Simulation summary

## ZrPtGa (P-62c), (0001) surface, ending in Pt over 3 Ga
r2SCAN meta-GGA results
E_vac − E_F: 4.47 eV

## Sc2GeAt2 (#166)
r2SCAN+SOC results
r2SCAN+SOC band gap: 0.00 eV

## La5Si3 (#193)
r2SCAN meta-GGA results
cell volume per atom: 30.2 Å^3/atom
expt.: La5Si3 (I4/mcm): volume = 28.05 Å³/atom (diffraction)

## UReB4 (#65)
r2SCAN meta-GGA results
E_f: -0.58 eV per atom